Computed values

## SrRhCoAs2(100) (I-4m2), 3.9 Å slab
PBEsol results
work function: 4.5 eV

## rocksalt indium monoselenide(110) (Fm-3m), a half-occupied layer of InSe termination above InSe
r²SCAN results
work function: 4.3 eV
measured: InSe (R3m): work function = 4.5 eV ((001) face, XPS secondary-electron cutoff)

## CaCoNiSi2 (I-4m2), (001) surface, ending in Ca over Si
r²SCAN results
work function: 2.6 eV

## CaIrGe3(001) (I4mm), a half-occupied layer of Ca termination above Ge
r²SCAN results
work function: 3.3 eV

## Mg3Pd4In (I4/mmm), (101) surface, ending in half a plane of Mg over Pd, Mg, Pd and In
r²SCAN results
work function: 3.8 eV

## Ti15TaO32 (P-4m2), (201) surface, ending in 8 O over 8 Ti
r²SCAN+U results
work function: 4.3 eV

## Ni2Ga2Ge(10-10) (P-3m1), nonmagnetic calculation
r²SCAN results
work function: 4.7 eV

## Co2AgAl3(110) (P4/mmm), 4.0 Å slab
PBEsol results
work function: 4.7 eV

## triiron aluminide, slab cut parallel to the (10-10) plane, approximately 9 Å in thickness, {10-10}-oriented in the parent hexagonal frame, manganese in place of the outermost iron
PBEsol results
work function: 4.7 eV

## IrBiP(001) (P21/c), 8.8 Å slab
PBEsol results
work function: 4.5 eV

## Sr2IrPd3Sn4(100) (P-4m2), SrPd2Sn2 termination above SrIrPdSn2
r²SCAN results
work function: 3.8 eV

## Ni4Au2Sn7, (001) film, about 8 Å thick (on the ordered crystal's own axes), with Pb for the outermost Sn
PBEsol results
work function: 4.5 eV

## Ba2LaAg6(10-10) (P6/mmm), 21.6 Å slab
PBEsol results
work function: 3.0 eV

## Cs9Pd5C5(11-20) (R-3)
r²SCAN results
work function: 1.0 eV

## SrNi3Ge2(0001) (P63/mmc), Ge termination above Ni
r²SCAN results
work function: 4.9 eV

## L12 ScIn3(110), a half-occupied layer of ScIn termination above 2 In
r²SCAN results
work function: 3.9 eV

## TaRu3Ge2 (P4/mmm), (101) surface, 11.4 Å film
HSE06 results
work function: 4.6 eV

## Sc4AsS2(001) (Cmcm), a half-occupied layer of ScAs termination above Sc
r²SCAN results
work function: 3.4 eV

## MnCoGa2(103) (P4/mmm)
r²SCAN results
work function: 4.4 eV

## Hf2O(120) (Pnnm)
r²SCAN results
work function: 3.8 eV

## HfPdCuGa(110) (F-43m), 8.8 Å slab
HSE06 results
work function: 4.2 eV

## Ti3CN2 (Immm), (103) surface
r²SCAN results
work function: 3.1 eV

## Ti3Ga2B4 (P-6m2), (0001) surface
PBEsol results
work function: 4.4 eV

## TiVN2(105) (I41/amd)
r²SCAN results
work function: 3.1 eV

## AgSn(100) (I4/m), 15.9 Å slab
LDA results
work function: 4.4 eV

## NpAl2 (Fd-3m), (100) surface, ending in Np over 2 Al
r²SCAN results
work function: 2.8 eV

## MgPtPdAl(110) (F-43m), 13.1 Å slab
optB88-vdW results
work function: 4.3 eV

## TaW2B(041) (Cmcm)
r²SCAN results
work function: 4.6 eV

## Y3HfRh4(001) (P4/mmm), Rh termination above Hf
r²SCAN results
work function: 4.2 eV

## Sc5Pd2Bi(001) (I4/mcm)
r²SCAN results
work function: 3.8 eV

## Nb6O(012) (Fddd)
PBEsol results
work function: 4.0 eV

## C14 NbCo2(0001), 3 Co termination above Nb
r²SCAN results
work function: 4.9 eV